| Formula | Symmetry | Case | Theory | Remark | Result | experiment |
|---|---|---|---|---|---|---|
| PdNiIn | P4/nmm | on the lattice of PdNiGe | HSE06 | - | average DOS within approximately ±0.2 eV of the Fermi level 0.404 states/eV per atom | - |
| TiTa₂Ru₃ | P4/mmm, tetragonal | - | HSE06 | - | average DOS within approximately ±0.2 eV of the Fermi level 0.772 states/eV per atom | - |
| YNiGa | Pnma | (010) surface, 6.4 Å film | r2SCAN | - | average DOS within approximately ±0.2 eV of the Fermi level 0.820 states/eV per atom | - |
| PtAgCu₂(100) surface | I4/mmm, tetragonal | slab thickness = 6.0 Å | r2SCAN | doubtful | average DOS within approximately ±0.2 eV of the Fermi level 0.283 states/eV per atom | - |
| Nb₆Re | R-3, rhombohedral | - | vdW-DF-cx | - | average DOS within approximately ±0.2 eV of the Fermi level 0.951 states/eV per atom | - |
| HfTiS₃Se | Cm, monoclinic | - | rev-vdW-DF2 | - | average DOS within approximately ±0.2 eV of the Fermi level 0.099 states/eV per atom | - |
| NbMoAg2Al4 | P-4m2 | - | PBEsol | - | average DOS within approximately ±0.2 eV of the Fermi level 0.619 states/eV per atom; G_Hill 49.48 GPa; Young's modulus (Voigt–Reuss–Hill average) 132.8 GPa; second-order elastic constant C11 184.3 GPa; second-order elastic constant C12 167.4 GPa; second-order elastic constant C13 88.39 GPa | - |
| ZrTa2W3 | P4/mmm | - | HSE03 | - | average DOS within approximately ±0.2 eV of the Fermi level 0.885 states/eV per atom | - |
| Zr₂InC | R3m, rhombohedral | - | r2SCAN+SOC | - | average DOS within approximately ±0.2 eV of the Fermi level 0.255 states/eV per atom; mean Fermi velocity ⟨v_F⟩ 5.912 10⁵ m/s | - |
| Cu₅Ge | C2/m, monoclinic | - | vdW-DF2 | - | average DOS within approximately ±0.2 eV of the Fermi level 0.330 states/eV per atom | - |
| Hf₄ZrC₂N₃(110) surface | I4mm, tetragonal | slab thickness = 4.6 Å | HISS | - | average DOS within approximately ±0.2 eV of the Fermi level 0.319 states/eV per atom | - |
| AuSnBi | R-3m, rhombohedral | - | r2SCAN+rVV10 | - | average DOS within approximately ±0.2 eV of the Fermi level 0.440 states/eV per atom | - |
| Zr4Pd3Au | Pm | - | HSE06 | - | average DOS within approximately ±0.2 eV of the Fermi level 0.677 states/eV per atom | - |
| Nb₇Ta | I4/mmm, tetragonal | - | PBEsol | - | average DOS within approximately ±0.2 eV of the Fermi level 1.482 states/eV per atom; G_Hill 35.08 GPa; Young's modulus (Voigt–Reuss–Hill average) 99.03 GPa; second-order elastic constant C11 230.4 GPa; second-order elastic constant C12 186.2 GPa; second-order elastic constant C13 142.9 GPa | - |
| L12 Fe3Ga | Pm-3m | -0.75% uniaxial strain along [111] | WC | - | average DOS within approximately ±0.2 eV of the Fermi level 0.602 states/eV per atom; mean Fermi velocity ⟨v_F⟩ 2.830 10⁵ m/s; spin polarization around the Fermi energy 4.04 %; maximum atom-resolved spin moment 2.211 μB | unstrained Fe3Ga (Fm-3m): ordered moment 2.5 μB (for Fe) |
| Ni₂GeSi | P2₁, monoclinic | - | HSE06 | - | average DOS within approximately ±0.2 eV of the Fermi level 0.225 states/eV per atom | - |